Computed values

When Y3Ni2Au (P4/mmm) is calculated with PBEsol+DMFT, the electronic heat capacity coefficient is 11.340 mJ/(mol K²). We ran PBEsol+DMFT on cubic InNiGe (F-43m) and found that its electronic heat capacity coefficient is 2.388 mJ/(mol K²). When tetragonal PtPdSi (P4/nmm) (superlattice with 1/1 periodicity) is calculated with PBEsol+DMFT, the electronic heat capacity coefficient is 1.971 mJ/(mol K²). When orthorhombic PdPt2NiV2 (Pmm2) is calculated with PBEsol+DMFT, the electronic heat capacity coefficient is 16.014 mJ/(mol K²). We ran PBEsol+DMFT on WV2C2 (R-3m) and found that its electronic heat capacity coefficient is 11.510 mJ/(mol K²). We ran PBEsol+DMFT on B11 AuTi (P4/nmm) (uniaxial [001] strain of +1.6%) and found that its electronic heat capacity coefficient is 2.926 mJ/(mol K²). When trigonal TaVCSe2 (P3m1) is calculated with PBEsol+DMFT, the electronic heat capacity coefficient is 2.745 mJ/(mol K²). When hexagonal MoP (P-6m2) ((11-20) biaxial strain, ε = +1.5%) is calculated with PBEsol+DMFT, the electronic heat capacity coefficient is 2.056 mJ/(mol K²). In experiments on MoP (P-6m2), the Sommerfeld coefficient is 2.38 mJ/(mol K²) (from the heat capacity, on a single crystal). When Y3Ru2Pt (P4/mmm) (on the lattice of Y3Ru2Ni) is calculated with PBEsol+DMFT, the electronic heat capacity coefficient is 5.538 mJ/(mol K²). When monoclinic VMnCoS4 (Cm) is calculated with PBEsol+DMFT, the electronic heat capacity coefficient is 33.642 mJ/(mol K²). We ran PBEsol+DMFT on hexagonal Ga2V (P6222) and found that its electronic heat capacity coefficient is 10.476 mJ/(mol K²). We ran PBEsol+DMFT on the (110) facet of cubic GaCoRuV (F-43m) (8.2 Å thick layer) and found that its electronic heat capacity coefficient is 8.488 mJ/(mol K²). When trigonal Al3AgTi (P3m1) is calculated with PBEsol+DMFT, the electronic heat capacity coefficient is 8.745 mJ/(mol K²). When tetragonal ZnRhIrTa (I-4m2) is calculated with PBEsol+DMFT, the electronic heat capacity coefficient is 2.756 mJ/(mol K²). We ran PBEsol+DMFT on orthorhombic FeY2C (Immm) ((001) biaxial strain, ε = -0.5%) and found that its electronic heat capacity coefficient is 13.388 mJ/(mol K²). We ran PBEsol+DMFT on orthorhombic Ir5Mo (Amm2) and found that its electronic heat capacity coefficient is 10.818 mJ/(mol K²). We ran PBEsol+DMFT on rhombohedral NiIn2Co5 (R3m) ((10-10) biaxial strain, ε = +1%) and found that its electronic heat capacity coefficient is 154.88 mJ/(mol K²). When orthorhombic AlCu2Co2Ir (Imm2) (under an applied pressure of 12 GPa) is calculated with PBEsol+DMFT, the electronic heat capacity coefficient is 51.246 mJ/(mol K²). When tetragonal NiPt2Hf (I4/mmm) is calculated with PBEsol+DMFT, the electronic heat capacity coefficient is 6.020 mJ/(mol K²). We ran PBEsol+DMFT on FeCo4In5 (P4/mmm) and found that its electronic heat capacity coefficient is 62.96 mJ/(mol K²). When orthorhombic VW3Se4Te4 (Pmm2) is calculated with PBEsol+DMFT, the electronic heat capacity coefficient is 8.65 mJ/(mol K²). When the (100) facet of tetragonal Ni2PtMo (I-4m2) (5.4 Å thick layer) is calculated with PBEsol+DMFT, the electronic heat capacity coefficient is 19.656 mJ/(mol K²). When tetragonal Cu5TiAs (P4/mmm) is calculated with PBEsol+DMFT, the electronic heat capacity coefficient is 16.156 mJ/(mol K²). We ran PBEsol+DMFT on hexagonal MoSnTe4 (P-6m2) and found that its electronic heat capacity coefficient is 4.908 mJ/(mol K²).